Simulation summary

At the r2SCAN level, tetragonal U$_{6}$Co (#140) shows a distance to the convex hull of 40 meV per atom, an atomization energy per atom of 5.36 eV per atom, a N(E$_{F}$) of 1.64 per eV per atom, a γ$_{bare}$ of 27.09 mJ/(mol K²), a crystallographic density D$_{x}$ of 18.32 g/cm3 and an E$_{form}$ (SOC) of -0.027 eV per atom. In the lab, it shows a Sommerfeld coefficient of 126 mJ/(mol K²) and a density of 17.7 g/cm³.
According to PBEsol with spin–orbit coupling, BaPtSb (P-6m2) has a superconducting energy gap of 0.57 meV, a relative spread of SC gap values of 40 %, a superconducting London penetration depth of 65 nm, a coherence length of 99 nm, a Sommerfeld constant γ including the electron-phonon factor (1 + λ) of 10 mJ/(K² mol of formula units) and a spin-summed Fermi-level DOS of 0.76 per eV per atom. When BaPtSb (P-6m2) is measured, the Sommerfeld coefficient is 6.87 mJ/(mol K²) (by heat capacity, on single crystals).